Calculations on smithsonite (ZnCO₃) (R3̄c) with PBEsol yield a lowest q = 0 optical phonon frequency ν_opt (minus sign if imaginary) of 149.8 cm^-1, an orientation-averaged linear thermal expansion coefficient αL(300 K) of 10.87 10⁻⁶/K, a Grüneisen γ(300 K) of 1.460, a heat capacity Cp at 300 K of 80.05 J/(mol K) and a S(298.15 K) of 80.85 J/(mol K). In experiments on ZnCO3 (R-3c), the linear thermal expansion coefficient is 23.51 10⁻⁶/K (calcite type, along c, 298 K), the heat capacity is 79.7 J/(mol K) (298.15 K, evaluated table of thermochemical data) and the standard entropy is 82.4 J/(mol K) (smithsonite, 298 K). With a learned potential, quasi-harmonic to first order, at constant pressure, on a structure that the potential relaxed and DFT didn't, we obtain for Li₄ZnP₂ (Pmm2) a constant-pressure heat capacity at 300 K from a machine-learning potential of 154.0 J/(mol K). Calculations on TaP (I4₁md) with PBEsol yield a lowest q = 0 optical phonon frequency ν_opt (minus sign if imaginary) of 143.6 cm^-1, an orientation-averaged linear thermal expansion coefficient αL(300 K) of 5.037 10⁻⁶/K, a Grüneisen γ(300 K) of 1.423, a heat capacity Cp at 300 K of 43.30 J/(mol K) and a S(298.15 K) of 48.06 J/(mol K). With a learned potential, harmonic, at constant volume, on a structure that the potential relaxed and DFT didn't, we obtain for YCu2Zn3 (P6/mmm) (element: Y) a constant-volume heat capacity CV at 298 K (MLIP, harmonic approximation) of 143.4 J/(mol K). Calculations on Pm₃SnSe₂ (Immm) with PBEsol, harmonic yield a vibrational contribution to the entropy at T = 298 K from DFT-PBEsol of 243.0 J/(mol K), a min ωph(q) over cell-doubling q (PBEsol, < 0 if imaginary) of 38 cm^-1, a PBEsol maximum zone-center phonon frequency without the nonanalytic term of 186 cm^-1, a PBEsol mean phonon frequency ⟨ω⟩ of 121 cm^-1, a PBEsol zero-point energy of 22.5 meV per atom and a PBEsol first phonon gap edge ratio (upper/lower, 1 if gapless) of 1. With a learned potential, quasi-harmonic to first order, at constant pressure, on a structure that the potential relaxed and DFT didn't, we obtain for CaLaTc₄Si₄ (P4/mmm) a constant-pressure heat capacity at 300 K from a machine-learning potential of 224 J/(mol K). With PET-OMAD-S (machine-learned potential), we obtain for GaAl₂P₂As (I4̄m2) a lowest q = 0 optical phonon frequency ν_opt (minus sign if imaginary) of 87.43 cm^-1, an orientation-averaged linear thermal expansion coefficient αL(300 K) of 3.636 10⁻⁶/K, a Grüneisen γ(300 K) of 0.488, a heat capacity Cp at 300 K of 130.02 J/(mol K) and a S(298.15 K) of 154.26 J/(mol K). Calculations on BaCdBiH (P3m1) (element: Ba) with a learned potential, harmonic, at constant volume, on a structure that the potential relaxed and DFT didn't yield a constant-volume heat capacity CV at 298 K (MLIP, harmonic approximation) of 82.4 J/(mol K). With PET-OMAD-S (machine-learned potential), we obtain for NaBiSe2 (R-3m) a lowest q = 0 optical phonon frequency ν_opt (minus sign if imaginary) of 78.04 cm^-1, an orientation-averaged linear thermal expansion coefficient αL(300 K) of 24.39 10⁻⁶/K, a Grüneisen γ(300 K) of 1.722, a heat capacity Cp at 300 K of 101.00 J/(mol K) and a S(298.15 K) of 175.32 J/(mol K). With r2SCAN, quasi-harmonic to first order, at constant pressure, we obtain for BaBiO₂I (Cmcm) a Cp(300 K) from r2SCAN of 114.0 J/(mol K). Calculations on ZnBe4S5 (Imm2) with a learned potential, harmonic, on a structure that the potential relaxed and DFT didn't yield an edge ratio ν_high/ν_low of the lowest-lying vibrational band gap predicted by an ML potential (1 for a gapless spectrum) of 1.27, a ZPE (MLIP) of 69.3 meV per atom and a vibrational entropy at 298 K from a machine-learning potential of 173 J/(mol K). With PBEsol, harmonic, at constant volume, we obtain for Ti2WGe2 (P4/mbm) (element: Ge) an isochoric heat capacity at T = 298 K from harmonic lattice dynamics (DFT-PBEsol) of 113.5 J/(mol K). Calculations on TbAuSi (P6₃mc) with PBEsol, harmonic, at constant volume yield an isochoric heat capacity at T = 298 K from harmonic lattice dynamics (DFT-PBEsol) of 70.5 J/(mol K). With PBEsol, we obtain for Hf₃NbB₈ (P6/mmm) an orientation-averaged linear thermal expansion coefficient αL(300 K) of 5.038 10⁻⁶/K, a Grüneisen γ(300 K) of 1.478, a heat capacity Cp at 300 K of 194.2 J/(mol K) and a S(298.15 K) of 164.4 J/(mol K). Calculations on NbIrPb (F4̄3m) with PET-OMAD, quasi-harmonic to first order, at constant pressure (on a structure that the potential relaxed and DFT didn't) yield a constant-pressure heat capacity at 300 K from a machine-learning potential of 72.6 J/(mol K). With a learned potential, harmonic, on a structure that the potential relaxed and DFT didn't, we obtain for PbBi₂TeO₆ (Cmc2₁) an edge ratio ν_high/ν_low of the lowest-lying vibrational band gap predicted by an ML potential (1 for a gapless spectrum) of 1.04, a ZPE (MLIP) of 49.8 meV per atom and a vibrational entropy at 298 K from a machine-learning potential of 288 J/(mol K). Calculations on SrPrCrO₄ (I4mm) with PBEsol, harmonic, at constant volume yield an isochoric heat capacity at T = 298 K from harmonic lattice dynamics (DFT-PBEsol) of 141.4 J/(mol K). Calculations on CoOsAl₂ (P4/mmm) with PET-OMAD-S (machine-learned potential) yield an orientation-averaged linear thermal expansion coefficient αL(300 K) of 8.139 10⁻⁶/K, a Grüneisen γ(300 K) of 1.748, a heat capacity Cp at 300 K of 88.72 J/(mol K) and a S(298.15 K) of 97.72 J/(mol K). Calculations on thortveitite (Sc2Si2O7) (C2/m) with PBEsol yield a lowest q = 0 optical phonon frequency ν_opt (minus sign if imaginary) of 140.3 cm^-1, an orientation-averaged linear thermal expansion coefficient αL(300 K) of 1.952 10⁻⁶/K, a Grüneisen γ(300 K) of 0.397, a heat capacity Cp at 300 K of 185.0 J/(mol K) and a S(298.15 K) of 165.1 J/(mol K). Measurements on it find a linear thermal expansion coefficient of 5.37 10⁻⁶/K (ceramic, 298 to 1723 K). Calculations on Cu4PS (P4/mmm) with PBEsol, quasi-harmonic to first order, at constant pressure, with the electrons' part, if any yield a Cp at 300 K (PBEsol) of 147.6 J/(mol K). Calculations on Li2GeSiO5 (Cm) with a learned potential, harmonic, at constant volume, on a structure that the potential relaxed and DFT didn't yield a constant-volume heat capacity CV at 298 K (MLIP, harmonic approximation) of 148.5 J/(mol K). Calculations on GaBAs₂ (P4̄m2) with PBEsol yield an orientation-averaged linear thermal expansion coefficient αL(300 K) of 5.688 10⁻⁶/K, a Grüneisen γ(300 K) of 0.840, a heat capacity Cp at 300 K of 84.32 J/(mol K) and a S(298.15 K) of 99.00 J/(mol K). Calculations on InGaN₂ (P3m1) with PET-OMAD-S (machine-learned potential) yield a S(298.15 K) of 82.12 J/(mol K). With PBEsol, we obtain for AgAlTe₂ (I4̄2d) an orientation-averaged linear thermal expansion coefficient αL(300 K) of 5.427 10⁻⁶/K, a Grüneisen γ(300 K) of 0.622, a heat capacity Cp at 300 K of 94.68 J/(mol K) and a S(298.15 K) of 166.32 J/(mol K).